DFT results

r²SCAN predicts that ScPd2Sb (#59) has a CIE L* of 76, an a* (CIELAB colour) of 1, a b* value of 2 and a C* of 2.
r²SCAN gives Pd3BBi (Pm-3m) a bismuth 6p occupation number per atom of 2.9 and a mean energy of the filled bismuth 6p states measured from the Fermi level of -3.56 eV.
r²SCAN+rVV10 predicts that cubic Th(100) grown on tetragonal BaSrTi2O6(110) [perovskite (100)] has a smallest cross-interface atomic separation of 2.48 angstrom and an interface dipole (ID) of -0.44 eV.
PET-MAD-S 1.6 (machine-learned potential) gives ordered Si0.5Ge0.5O2 (#30) an orientation-averaged phonon thermal conductivity at 300 K of 27.18 W m⁻¹ K⁻¹ and an average κ_L at 300 K (isotopically pure) of 28.24 W m⁻¹ K⁻¹.
LAK gives LiCa2AgCl6 (R3) (at 2 GPa) a calculated minimum direct band gap of 4.596 eV.
r²SCAN predicts that VCrPt4 (#47) (+3% uniaxial deformation along [010]) (remark: doubtful) has a density of states N(E) averaged over approximately E_F ± 0.2 eV of 0.764 states/eV per atom, a spin polarisation in the vicinity of the Fermi level of 22.17 %, a maximum atom-resolved spin moment of 2.926 Bohr magnetons, a strain energy per atom of 7.362 meV/atom and a σ (uniaxial, tension positive) of 5.462 GPa.
r²SCAN gives TiTa3Mn8 (P3m1) a plasma energy ħω_p of 1.70 eV, a v_F,rms of 1.44 ×10⁵ m/s, a λ × ρ_0 of 26.5 ×10⁻¹⁶ Ω m², a smallest principal plasma frequency of 1.47 eV, a largest principal plasma frequency of 2.09 eV and a ρ × λ (best axis) of 17.5 ×10⁻¹⁶ Ω m².
Boltzmann equation in PET-MAD, on a structure that the potential relaxed and DFT didn't gives CsGaTe2 (#15) (temperature: 300) an off-diagonal share of the lattice thermal conductivity at 300 K in an MLIP-based BTE calculation of 27.55 %, a Γ_4ph/Γ_total of heat-carrying modes (300 K, BTE, ML potential) of 12.8 %, a thermal-conductivity-weighted median phonon mean free path at 300 K from the BTE with a machine-learning interatomic potential of 16.5 nm, an a-axis lattice thermal conductivity at 300 K (BTE, machine-learned potential) of 0.50 W m⁻¹ K⁻¹, a b-axis lattice thermal conductivity at 300 K (machine-learned interatomic potential, phonon BTE) of 0.49 W m⁻¹ K⁻¹ and a lattice thermal conductivity along the c axis at 300 K (BTE, MLIP) of 0.24 W m⁻¹ K⁻¹.
r²SCAN+rVV10 with HSE06 band edges predicts that an orthorhombic PtO2(110)/orthorhombic ZnCl2(010) stack has a barrier height for holes going from PtO2 to ZnCl2 of 1.08 eV and a barrier height for electrons going from ZnCl2 to PtO2 of -2.37 eV.
r²SCAN predicts that double perovskite Ba2ZnMoO6 has a conduction-band density-of-states effective mass of 3.5 m_0, a conduction-band effective DOS at 300 K of 1.7e+20 cm⁻³, an E_CB2 − E_CB1 of 0.63 eV, a valence-band hole effective mass of 0.98 m_0, a hole density-of-states effective mass of 9.5 m_0 and an effective density of states in the valence band at 300 K of 7.3e+20 cm⁻³.
HSE06 gives CoRhS4 (#14) a calculated band gap in one spin channel of 1.50 eV.
r²SCAN predicts that TiNiPdZn (#119) has a zinc 3d occupation number per atom of 9.9 and a mean energy of the filled zinc 3d states measured from the Fermi level of -7.80 eV.
r²SCAN+rVV10 with HSE06 band edges gives I4/m Ba2CaWO6(110) on C2/m Ga2O3(100) a barrier height for holes going from Ba2CaWO6 to Ga2O3 of 0.0688 eV and a barrier height for electrons going from Ga2O3 to Ba2CaWO6 of 0.146 eV.
r²SCAN with HSE06 band edges predicts that the Sc_Hf defect in Cs2HfF6 (#164) (remark: further charges may be stable) has a zero-phonon line for electron capture in charge state 0 of 6.07 eV, a Franck–Condon shift for electron capture at charge 0 of 2.68 eV, an average phonon energy ⟨ħω⟩ for electron trapping at a defect of charge 0 of 49 meV, a Huang–Rhys factor S (lower bound, electron capture, q = 0) of 54.9, a classical ΔE_b for nonradiative electron capture at charge 0 of 1.07 eV and an E_em (radiative e⁻ capture, initial charge 0) of 3.39 eV.
r²SCAN+rVV10 with HSE06 band edges gives Cs on Cd's site in CsCdBr3 (P63/mmc) (in the growth that favours it most) (remark: further charges may be stable) a formation energy with the Fermi level at midgap of 1.53 eV.
HSE06+D3(BJ) predicts that epsilon-InSe (under 2 GPa pressure) has a calculated minimum direct band gap of 1.197 eV. Experiment gives InSe (P-6m2) at ambient pressure a band gap of 1.31 eV (4 K, near-band-edge photoluminescence peak).
r²SCAN gives Co6Ga2Al (#12) a density of states N(E) averaged over approximately E_F ± 0.2 eV of 0.620 states/eV per atom, a spin polarisation in the vicinity of the Fermi level of -56.87 % and a maximum atom-resolved spin moment of 1.730 Bohr magnetons.
r²SCAN + SOC gives CaZnSnAs2 (#36) a r2SCAN E_g w/ SOC of 0.97 eV.
BEEF-vdW predicts that the Pt_Ni defect (site 3 of 4) in PdNi7 (#123) (doped with 14.3% platinum) has a density of states N(E) averaged over approximately E_F ± 0.4 eV of 1.457 states/eV per atom, a spin polarisation in the vicinity of the Fermi level of -60.87 %, a net μ_spin per cell of 4.425 Bohr magnetons and a maximum atom-resolved spin moment of 0.722 Bohr magnetons.
r²SCAN with HSE06 band edges gives the interface between Y3Si5 and Si(001), with segregated As (remark: this method failed its lab check) a Φ_Bn of 0.49 eV and a Φ_Bp of 0.63 eV.
HSE06 predicts that MgCdAs4 (F222) has a calculated E_g of 1.54 eV.
r²SCAN+rVV10 predicts that RbGeP (#8) has an E_hull of 112 meV/atom, an energy of cohesion of 3.11 eV atom⁻¹ and a density of 2.79 g/cc.
r²SCAN+rVV10 predicts that C10H11NO4 (#2) has a volume per atom of 8.9 Å³ per atom.
r²SCAN+U gives Li6CuCl8 (I4/mmm) a Néel transition temperature of 5.1 K, a mean-field transition temperature T_MF of 11 K, a T_CW of -7.9 K, a width of the magnon spectrum of 6.6 meV, a spin-wave velocity along the fastest direction of 4.4 km s⁻¹ and a minimum magnon velocity v_min of 0.16 km s⁻¹.
r²SCAN gives Nb2Pd3Se8 (Pbam) a mean Pd on-site force constant of 192 N/m, a mean Nb on-site force constant of 255 N/m and a mean Se on-site force constant of 145 N/m.
r²SCAN gives Ca2Ga2Sn (#65) a gallium 4s occupation number per atom of 1.3, a mean energy of the filled gallium 4s states measured from the Fermi level of -6.39 eV, a gallium 4p occupation number per atom of 2.5, a mean energy of the filled gallium 4p states measured from the Fermi level of -2.64 eV, a tin 5s occupation number per atom of 1.6 and a mean energy of the filled tin 5s states measured from the Fermi level of -7.10 eV.
r²SCAN predicts that Ca2CuAu3Zn4 (#115) has an average Bader charge of Ca of 1.45 e, an average Bader charge of Cu of -0.15 e, an average Bader charge of Au of -1.16 e and an average Bader charge of Zn of 0.18 e.
r²SCAN gives Sr2LaZn2 (#127) a plasma energy ħω_p of 2.92 eV, a v_F,rms of 3.87 ×10⁵ m/s, a λ × ρ_0 of 24.0 ×10⁻¹⁶ Ω m², a smallest principal plasma frequency of 2.54 eV, a largest principal plasma frequency of 3.10 eV and a ρ × λ (best axis) of 23.3 ×10⁻¹⁶ Ω m².
r²SCAN gives HgTe (#216) a density of 7.68 g/cc, a formation energy with respect to competing phases of -194 meV/atom, an energy of cohesion of 1.57 eV atom⁻¹ and a density of states at the Fermi level of 0.01 per eV per atom. Experiment gives it a density of 8.12 g/cm³ (zincblende, calculated from unit cell) and a cohesive energy of 71.7 kcal/mol, or 1.55 eV per atom.
r²SCAN predicts that Mg2Ir3Si (#65) has an average Bader volume of Mg of 4.7 Å3, an average Bader volume of Ir of 21.8 Å3 and an average Bader volume of Si of 8.6 Å3.
HSE06 gives Ca2CuSi (Fm-3m) a lowest zone-centre optic mode frequency (negative when imaginary) of 70.19 cm^-1.
r²SCAN predicts that the interface between LaOs2 and 3C-SiC(110) has a γ_int of 1.40 J m⁻².